Simulation summary

At the r²SCAN level, the erbium hafnium sulfide Er2HfS5 (Pnma, #62) shows a static dielectric constant of 18.0.
In experiments on LaTaO4 (monoclinic P21/c), the static permittivity is 21.2 (ceramic, 300 K, infrared reflectivity fit). At the GGA-PBEsol level, the lanthanum tantalum oxide LaTaO4 (Cmc21, #36) shows a static dielectric constant of 45.7.
According to r2SCAN+U and HSE06, Sr3FeScO6 (R-3c) has a static dielectric constant of 18.1.
According to GGA-PBEsol, the lithium tin iodide LiSn2I5 (C2, #5) has a static dielectric constant of 28.8.